Cr5P4O16 [P-1, no. 2] / r²SCAN+U / E(VB) − E(VB−1) in the spin channel of the valence-band maximum: 0.40 eV / absolute energy difference between the majority- and minority-spin VBMs: 0.46 eV
Ag4Pd2InSb [Immm] / DFT-r2SCAN / volume: 18.1 Å³/atom
P2O3 [P21/c] / r²SCAN+rVV10 / volume: 14.0 Å³/atom [expt.: P2O3 (P21/m): volume = 16.60 Å³/atom (diffraction)]
Zn3Ni2Ti [Fd-3m, no. 227] / DFT-r2SCAN / volume: 13.4 Å³/atom
SrPd9As2 [I41/amd] / DFT-r2SCAN / reflectivity (450 nm): 58 % / reflectivity (550 nm): 63 % / reflectivity (633 nm): 61 % / reflectivity (650 nm): 61 %
K3Ba2NpS6 [C2/m] / r²SCAN+rVV10 / EFG Vzz (Ba): 7.55 ×10²¹ V/m² / Ba quadrupolar asymmetry parameter ηQ: 0.00 / Ba NQCC (absolute value): 43.1 MHz / highest-frequency Ba NQR line: 21.6 MHz
rock-salt HfN [Fm-3m, no. 225] / DFT-r2SCAN / bulk modulus B0: 284 GPa [expt.: bulk modulus = 306 GPa (rock salt)]
rock-salt RbI [Fm-3m] / r²SCAN+rVV10 / bulk modulus B0: 13 GPa [expt.: bulk modulus = 10.49 GPa (NaCl structure, ultrasonic)]
Ag2TlCsCl4 [I222, no. 23] / r²SCAN shifted to the HSE06 gap + spin-orbit coupling / refractive index na at 589 nm: 1.98 / b-axis refractive index at 589 nm: 1.97 / c-axis refractive index at 589 nm: 1.92
CsRbLa2O4 [P-6m2] / DFT-HSE06 / computed bandgap: 4.45 eV
MoSbS4 [P3] / r²SCAN+rVV10 / volume: 21.7 Å³/atom
ordered Si0.5Ge0.5 [P-6m2, no. 187] / PET-MAD-S 1.6 (machine-learned potential) / lowest optical phonon frequency at Γ (imaginary shown as negative): 65.29 1/cm
CuCoGaO4 [Imma] / r²SCAN+U / electron density-of-states effective mass: 3.0 m_0 / effective density of states at the conduction band edge at 300 K: 1.3e+20 cm⁻³ / energy difference from the first conduction band to the next with the same spin: 0.00 eV / hole effective mass mh*: 1.8 m_0 / hole DOS effective mass: 3.1 m_0 / valence band effective density of states Nv at 300 K: 1.4e+20 cm⁻³
Sn3As2SeS5 [P1, no. 1], biaxially strained by -1% in the (010) plane / DFT-PBEsol / lowest optical phonon frequency at Γ (imaginary shown as negative): 37.81 1/cm
TiRuP [P-62m] / DFT-r2SCAN / Im ε_inter at ħω = 3 eV: 19 / Im ε_inter at ħω = 5 eV: 8.8
non-crystalline silicon-carbon-hydrogen (5 at.% Si, 84 at.% C and 11 at.% H, ρ = 2.723 g/cm³) / r²SCAN+rVV10 (remark: a learned potential made the glass; this method failed its lab check; its conductivities tend to be low) / Allen–Feldman κ at 600 K: 2.52 W/mK